Computed values

Within r2SCAN+U, Er-211 (BaEr2CuO5) is found to have a cell volume per atom of 13 Å³ per atom. Measurements on BaEr2CuO5 (Pnma) find a volume of 13.40 Å³/atom (diffraction).
Within r2SCAN+rVV10, Tl3Sc2SbSe6 in C2/m is found to have a magnitude of the Sb quadrupole coupling constant of 47.0 MHz and a highest nuclear quadrupole resonance frequency of antimony of 14.0 MHz.
Within r2SCAN+U, Cs2MgMnF6 in #160 is found to have an energy above the ground-state hull of 0.0 meV atom⁻¹ and a mass per unit volume of 4.59 g/cc.
Within r2SCAN, a (1 0 1)-oriented surface of Sr2Ir4InSb3 in #115 (terminated by half a layer of Sr over IrSb) is found to have a WF of 3.1 eV.
Within r2SCAN with spin–orbit coupling, conduction-band electrons in HgBeS2 in #122 is found to have an absolute Seebeck coefficient S(T = 900 K) at doping level N = 1e+18 cm⁻³ of -470 μV K⁻¹, an absolute Seebeck coefficient S(T = 900 K) at doping level N = 1e+19 cm⁻³ of -277 μV K⁻¹ and an absolute Seebeck coefficient S(T = 900 K) at doping level N = 1e+20 cm⁻³ of -117 μV K⁻¹.
Within r2SCAN, an ErSi contact to Si(001), with Ag segregated at the interface is found to have a specific interface energy γi of 0.97 J/m^2.
LaCeO2Te in #107 was studied in r2SCAN, where its electron effective mass in the ab plane equals 1.5 m₀ and its electron effective mass along c equals 6.5 m₀.
Within r2SCAN+U+rVV10, MoF5 in #15 is found to have a cell volume per atom of 14 Å³ per atom. As measured, MoF5 (C2/m) has a volume of 14.65 Å³/atom (diffraction).
Nd3GaO6 in Cmc21 was studied in r2SCAN, where its Fröhlich coupling constant α for electrons equals 1.88, its electron polaron stabilization energy equals 121 meV, its polaronic electron mass equals 0.70 m₀, its Fröhlich α (holes) equals 4.61, its polaron binding energy Ep (holes) equals 309 meV and its average energy of the polar longitudinal-optic modes equals 63 meV.
Within r2SCAN with HSE06 band edges, amorphous Al2O3 with a crystalline Ti3AlC4 overlayer (remark: a learned potential made the glass; doubtful) is found to have a p-type SBH of 4.658 eV.
Ni4Cu5In3 in P3m1 was studied in r2SCAN, where its N(E) within ~0.4 eV of EF equals 0.484 states/eV per atom.
Within r2SCAN, with independent particles, LaBr2 in I4/mmm is found to have a thin-film extinction coefficient (k) at λ = 193 nm of 1.05 and an optical constant n of the film at a wavelength of 193 nm of 2.88.